{"formula": "trigonal Al1 In1 N3 Y1", "sg": "P3m1, no. 156", "xc": "GW (G₀W₀@PBE)", "computed energy band gap [eV]": 2.31}
{"formula": "4H-zinc(II) sulfide", "sg": "P6_3mc, no. 186", "xc": "HSE06@PBE", "computed energy band gap [eV]": 3.45, "measured": "band gap 3.85 eV (4H)"}
{"formula": "K2Hg2SnSb", "sg": "P-6m2", "xc": "r²SCAN", "computed energy band gap [eV]": 0.00}
{"formula": "rhombohedral aluminum trifluoride", "case": "(0001) in-plane biaxial strain of -1.5%", "xc": "PBE0@PBE", "computed energy band gap [eV]": 11.19, "measured": "unstrained AlF3 (R-3c): band gap 11.0 eV (approximate value)"}
{"formula": "Ga2Te3", "sg": "Imm2", "xc": "HSE06", "computed energy band gap [eV]": 0.95, "measured": "Ga2Te3 (F-43m): band gap 1.1 eV (298 K)"}
{"formula": "LiPbBr3", "sg": "Cmcm", "xc": "HSE06", "computed energy band gap [eV]": 4.08}
{"formula": "cubic dimagnesium silicide", "sg": "Fm-3m, no. 225", "case": "-1.5% strain applied along the [110] axis", "xc": "r²SCAN", "computed energy band gap [eV]": 0.35, "measured": "unstrained Mg2Si (antifluorite, Fm-3m): band gap 0.78 eV"}
{"formula": "CuCo2Mn3O8", "sg": "P-1", "xc": "r²SCAN", "computed energy band gap [eV]": 0.00}
{"formula": "rhombohedral stannic sulfide", "sg": "R-3m, no. 166", "xc": "HSE06+D3", "computed energy band gap [eV]": 2.16, "measured": "SnS2 (P-3m1): band gap 2.2 eV (298 K, direct)"}
{"formula": "tetragonal Eu2 Ni1 O4", "sg": "I4/mmm, no. 139", "xc": "r²SCAN+rVV10", "computed energy band gap [eV]": 0.00}
{"formula": "tetragonal As2 Cu2 Sr1", "sg": "I4/mmm, no. 139", "xc": "LAK", "computed energy band gap [eV]": 0.00, "measured": "band gap 0 eV (metallic, no gap)"}
{"formula": "orthorhombic Ba1 Be1 Ge1 Ni2", "sg": "Pnma, no. 62", "xc": "HSE06", "computed energy band gap [eV]": 0.00}
{"formula": "monoclinic Ge1 Si1 Ti1(001) surface", "sg": "C2/c, no. 15", "case": "10.8 Å thin film", "xc": "GGA-PBE", "computed energy band gap [eV]": 0.00}
{"formula": "K2BaGeO4", "sg": "I-4", "case": "at 6 GPa", "xc": "GGA-PBEsol", "computed energy band gap [eV]": 3.31}
{"formula": "orthorhombic boron nitride", "sg": "Fmm2, no. 42", "case": "(010) in-plane biaxial strain of -1.5%", "xc": "HSE06@PBE", "computed energy band gap [eV]": 4.71, "measured": "unstrained BN (hexagonal, P63/mmc): band gap 6.4 eV (approximate)"}
{"formula": "CuAu-ordered InGaP2", "sg": "P-4m2", "case": "-2% biaxial strain in the (001) plane", "xc": "rSCAN", "computed energy band gap [eV]": 1.43, "measured": "InGaP2 (phase not stated): band gap 1.83 eV (p-type layer in tandem cell)"}
{"formula": "trigonal carborundum", "sg": "P3m1, no. 156", "xc": "GW (G₀W₀@PBE)", "computed energy band gap [eV]": 1.30, "measured": "SiC (4H, P63mc): band gap 3.2 eV (scanning tunnelling spectroscopy)"}
{"formula": "hexagonal Ge1 Sn2 Sr6", "sg": "P-62m, no. 189", "xc": "r²SCAN", "computed energy band gap [eV]": 0.00}
{"formula": "monoclinic Hg2 O4 U1", "sg": "C2/m, no. 12", "xc": "HSE06", "computed energy band gap [eV]": 2.03}
{"formula": "orthorhombic F3 Fe2 O4 P1", "sg": "Ima2, no. 46", "xc": "GGA-PBE", "computed energy band gap [eV]": 1.66}
{"formula": "cubic aluminium antimonide", "sg": "F-43m, no. 216", "case": "(110) in-plane biaxial strain of +3%, no out-of-plane cell relaxation", "xc": "mBJ", "computed energy band gap [eV]": 1.44, "measured": "unstrained AlSb (sphalerite, F-43m): band gap 1.58 eV (300 K, indirect)"}
{"formula": "rhombohedral Co3 Fe1 O6", "sg": "R3, no. 146", "xc": "GGA-PBE", "computed energy band gap [eV]": 0.24}
{"formula": "Pb3Br2ClF3", "sg": "Cmme", "case": "no spin", "xc": "r²SCAN", "computed energy band gap [eV]": 3.20}
{"formula": "cubic samarium(III) nitride", "sg": "Fm-3m, no. 225", "xc": "HSE06", "remark": "4f levels left out", "computed energy band gap [eV]": 0.67, "measured": "SmN (Fm-3m): optical gap 1.3 eV (give or take 0.1, at an unstated temperature, by optical reflection and transmission, on a polycrystalline film)"}
{"formula": "rhombohedral ordered CoTe1.5S7.5", "sg": "R3, no. 146", "xc": "GGA-PBE", "computed energy band gap [eV]": 1.15}
{"formula": "cubic Ge1 Lu1 Na1", "sg": "F-43m, no. 216", "xc": "GW (G₀W₀@r²SCAN)", "computed energy band gap [eV]": 1.26}
{"formula": "orthorhombic Be3 K2 Se4", "sg": "Ibam, no. 72", "xc": "r²SCAN", "computed energy band gap [eV]": 3.56}
{"formula": "cubic dipotassium hexabromoosmate", "sg": "Fm-3m, no. 225", "case": "-1% strain applied along the [001] axis", "xc": "RPBE", "computed energy band gap [eV]": 0.00}
{"formula": "cubic Br6 Cs2 Na1 Y1", "sg": "Fm-3m, no. 225", "case": "using the Cs2NaYCl6 cell parameters", "xc": "TASK", "computed energy band gap [eV]": 5.66}
{"formula": "Rb3AgI4", "sg": "P-421c", "xc": "HSE06", "computed energy band gap [eV]": 4.15}
{"formula": "tetragonal dilithium cyanamide", "sg": "I4/mmm, no. 139", "case": "under 9 GPa", "xc": "PBE0", "computed energy band gap [eV]": 5.88}
{"formula": "vacancy-ordered double perovskite cesium hexaiodoplatinate(IV)", "xc": "GLLB-SC", "computed energy band gap [eV]": 1.14, "measured": "optical gap 1.3 eV (powder, UV-vis-NIR with integrating sphere)"}